DFT results

[r2SCAN+rVV10] RbCl (100) (Fm-3m) covered by Pt (111) (Fm-3m) (remark: this method failed a lab check: work of separation): work of separation = 0.519 J m-2
[r2SCAN+rVV10] Ba2OSe in I-42d, tetragonal: E_form = -2.49 eV per atom
[r²SCAN] GaRu5Sc2Si2 in P4/mbm, tetragonal, dilute B incorporated on the Si sublattice (B_Si): ΔH_soln (at solute saturation) = 0.20 eV, solute misfit volume = -8.0 Å³ per solute atom
[r²SCAN] Bi2InO6Rh in P2_1/c, monoclinic: ⟨V_Bader⟩(Bi) = 17.5 Å^3, ⟨V_Bader⟩(In) = 11.8 Å^3, ⟨V_Bader⟩(Rh) = 11.9 Å^3, ⟨V_Bader⟩(O) = 12.1 Å^3
[r²SCAN] Tl2Pd2US4 in C2/m: net magnetic moment μ = 0.00 μB per atom
[r2SCAN+rVV10] C24H26N4 in P-1, triclinic: mean Bader charge on nitrogen atoms = -1.30 e
[r2SCAN+U] Ge3Mn2O8 in C2/m, monoclinic: elastic modulus c11 = 260 GPa, elastic modulus c12 = 75.5 GPa, elastic modulus c13 = 122 GPa, elastic modulus c22 = 328 GPa, elastic modulus c23 = 131 GPa, elastic modulus c33 = 279 GPa
[r2SCAN+rVV10] IrSb3 (110) (Im-3) covered by Ca2PI (10-14) (R-3m): shortest interatomic distance across the interface = 2.24 Å
[r2SCAN with HSE06 band edges] Ca3InP3 in Pnma, orthorhombic, interstitial H atom (H_i), under the most favorable growth conditions for the defect: energy of defect formation with the Fermi level at the gap centre = 1.06 eV
[r²SCAN] AlCu2Y in P6_3/mmc, hexagonal: average volume per atom = 17.3 A^3/atom
[r²SCAN] KNaLaNbO5 in P4/nmm, at 300 K: third-order anharmonic force in classically sampled thermal configurations as a percent of the harmonic force = 16, 100 × τ_4ph⁻¹/τ_total⁻¹ for heat-carrying modes = 12, percentage of lattice thermal conductivity from wave-like tunnelling = 13
[HSE] BiNiO6Pa in P312, trigonal: calculated minimum direct band gap = 2.94 eV, calculated band gap including spin-orbit coupling = 2.79 eV
[r2SCAN+rVV10] Fr2I6Pu in Fm-3m, cubic: energy offset ΔE to the next same-spin valence band = 0.00 eV
[r²SCAN] Al2C3Y2 in R-3m, rhombohedral, neutral missing Al atom (v_Al), Al-rich growth conditions: energy of formation = 2.03 eV
[r²SCAN] GaPt2Sc2 in Immm, orthorhombic, Ge incorporated on the Ga sublattice (Ge_Ga), 1 out of 6: cell length a = 4.247 Å, b lattice parameter = 5.485 Å, c = 7.795 Å, mean distance between the dopant and its 4 nearest neighbours = 2.598 Å, relative change in volume per atom = -0.001 %
[r2SCAN+SOC] C4H7CdIN2OS2 in P2_1/c, monoclinic: VB spin splitting = 0.00 meV, k-linear spin-splitting coefficient of the valence band = 0.00 eV Å, CB spin splitting = 0.00 meV, spin-splitting parameter α of the conduction band = 0.00 eV Å
[BSE on r2SCAN] ClF4P in Cmcm, orthorhombic: P K-edge linear dichroism = 1.62 Mb, Bethe-Salpeter exciton binding energy Eb of the first P 1s absorption peak = 3.4 eV
[GGA-PBEsol] As2BaIr2 in I4/mmm, tetragonal: resistivity–mean free path product in the basal plane = 15.92 10⁻¹⁶ Ω m², c-axis resistivity–mean free path product = 12.94 10⁻¹⁶ Ω m², νH = 0.295, vL (polycrystal) = 3.826 km s⁻¹, polycrystalline shear wave velocity = 2.062 km s⁻¹, Debye characteristic temperature from elastic data = 249.1 K [measured: Debye temperature = 202 K (polycrystal, calorimetric, T³ term of the heat capacity)]
[r2SCAN+rVV10] La6PtS2Se3 in C2/m, monoclinic: elastic modulus c11 = 143 GPa, elastic modulus c12 = 36.6 GPa, elastic modulus c13 = 41.8 GPa, elastic modulus c22 = 125 GPa, elastic modulus c23 = 72.9 GPa, elastic modulus c33 = 115 GPa
[r2SCAN+rVV10] diselenium dibromide in Aea2, orthorhombic: energy above the hull (EAH) = 1 meV atom⁻¹, cohesive energy per atom = 2.19 eV per atom, density = 4.41 g/cm³
[r²SCAN] Fe4HfRh in F-43m, cubic: average volume per atom = 13.5 A^3/atom
[r2SCAN+rVV10 shifted to the HSE06 gap] Br3LiPu in P2_1/m, monoclinic: threshold energy for direct absorption of 10 per micrometer = 1.20 eV, η_max of an ideal 0.5 μm thick solar cell (direct transitions only) = 33.0 %
[r²SCAN] BrCl4IRb2S in I4mm, tetragonal: frequency of the lowest Γ-point optical mode (negative values denote imaginary frequencies) = 18.32 cm⁻¹
[r2SCAN with HSE06's shift] amorphous Ge41Te50Se9 (remark: a learned potential made the glass): real part of the refractive index at 1550 nm = 4.353
[r²SCAN] CPbY3 in Pm-3m, cubic: Fermi-level DOS projected onto Y 4d orbitals (per eV per Y atom) = 0.68, Fermi-level DOS projected onto Pb 6s orbitals (per eV per Pb atom) = 0.013, Fermi-level DOS projected onto Pb 6p orbitals (per eV per Pb atom) = 0.037, Fermi-level DOS projected onto C 2p orbitals (per eV per C atom) = 0.060
[MS2] AlGa3Y4 in P4/mmm, tetragonal (remark: doubtful: it includes the strain energy of another functional's geometry): E_form = -0.59 eV per atom
[a dielectric-dependent hybrid+SOC] KTaO3/SrZr0.75Ge0.25O3 on SrZr0.75Ge0.25O3(001) (remark: this method failed a lab check: barrier for electrons): conduction band offset (SrZr0.75Ge0.25O3 relative to KTaO3) = 2.170 eV
[r2SCAN+DMFT at 600 K with a fixed double counting] Fe5Ni3 in P4/mmm, tetragonal, double counting: fixed, bands: r2scan, kelvin: 600: magnetic-ion PDOS normalized to the total DOS at the poorer DMFT gap edge (0 when the gap is absent or determined by a wide band) = 0.00 %
[HSE] BeCd6Cr16NiS32 in Cm, monoclinic: calculated minimum direct band gap = 1.89 eV
[DD-RSH-CAM] Ca2HfO4 in Pbam, interstitial Hf (remark: further charges may be stable): ε(+1/0) − Ev = 6.22 eV, donor ionization energy (+1/0) = 0.78 eV
[HSE06+SOC] O6SnTeZn in P321, trigonal, holes in the valence band: peak relaxation-time-normalized power factor at 300 K = 12 ×10¹⁰ W/(m K² s), peak relaxation-time-normalized power factor at 600 K = 15 ×10¹⁰ W/(m K² s), peak relaxation-time-normalized power factor at 900 K = 14 ×10¹⁰ W/(m K² s)
[r2SCAN+rVV10] BeSiSb2 in I-42d, at 300 K: phonon frequency below which 50% of the heat is carried for a grain size of 100 nm = 89 cm⁻¹, phonon frequency below which 90% of the heat is carried for a grain size of 100 nm = 125 cm⁻¹